First-principles data

HSE06 run on (100) Sr2MnGe2O7 surface (P-42_1m), O-terminated, with Sr beneath, from the bulk band edges finished: surface ionisation energy = 6.50 eV
r2SCAN run on WMoBe4 (P-3m1) finished: DOS at the Fermi level = 0.30 per eV per atom
r2SCAN+rVV10 with HSE06 band edges run on hexagonal VB2(10-12)/cubic CdTe(110) stack (remark: this method failed a lab check: a barrier's change between two metals on one substrate) finished: ΦBn = 0.0625 eV, ΦBp = 1.23 eV
r2SCAN run on Pd2ZnIn2 (P-3m1) finished: abs(CQ) for Zn = 20.1 MHz, highest nuclear quadrupole resonance frequency of zinc = 6.03 MHz, EFG Vzz (In) = -11.2 ×10²¹ V/m², indium electric field gradient (EFG) asymmetry parameter = 0.00, abs(CQ) for In = 208 MHz, highest nuclear quadrupole resonance frequency of indium = 34.7 MHz
r2SCAN+U run on goethite (FeO(OH)) finished: net magnetic moment μ = 0.00 Bohr magnetons per atom
PET-OMat-S (machine-learned potential) run on Mo3WCr9 (R3m) finished: V/N = 13.0 A^3/atom
GW (G₀W₀@r2SCAN) run on TlGaSe2 (I4/mcm), start: r²SCAN finished: computed band gap Eg = 1.46 eV; vs lab value: TlGaSe2 (C2/c): band gap 1.93 eV (indirect)
r2SCAN+rVV10 with HSE06 band edges run on t-ZrO2(001)/NaCl-type TbN(100) heterointerface (remark: 4f levels left out) finished: valence-band edge of the film above that of the substrate = -3.41 eV, conduction-band edge of the film above that of the substrate = 1.55 eV
r2SCAN+rVV10 run on C10H10CuN6O6 (P-1) finished: Pugh ratio (K/G) = 2.10, longitudinal sound velocity vL = 4.23 km/s, shear-wave speed cs = 2.28 km/s, mean acoustic wave velocity = 2.55 km/s, Debye temperature (ΘD) = 347 K, lower limit of lattice thermal conductivity = 1.0 W/m-K
PBEsol run on Mg6CoSn2 (P-62m), Au substituting for Mg (13-fold site), 1 in 18 finished: substitutional energy = -0.24 eV
r2SCAN run on Au8Al2Si (Immm) finished: formation energy from the elements = -0.13 eV per atom
HSE06+SOC run on Ba3Al2P4 (C2/c), holes finished: thermoelectric power (TEP) at 900 K with doping of 1e+18 per cubic centimetre = 667 μV K⁻¹, thermoelectric power (TEP) at 900 K with doping of 1e+19 per cubic centimetre = 469 μV K⁻¹, thermoelectric power (TEP) at 900 K with doping of 1e+20 per cubic centimetre = 277 μV K⁻¹, thermoelectric power (TEP) at 900 K with doping of 1e+21 per cubic centimetre = 120 μV K⁻¹
TM run on LiYRhAs (F-43m) finished: hole effective mass (harmonic mean over directions) = 0.275 m_0
r2SCAN+U run on GdFeO3 perovskite finished: V/N = 11.5 A^3/atom; vs lab value: volume 11.50 Å³/atom (diffraction)
HSE06 run on Pb(OH)I (Pnma), Cl on O's site finished: trap level Et − Ev (+1/−1) = 2.11 eV, trap depth Ec − Et (+1/−1) = 1.57 eV
r2SCAN run on La2Au5Al8Si2 (Cmmm) finished: width of the hyperbolic region = 0.00 eV, average interband contribution to Im(ε) in the 800–2500 nm range = 37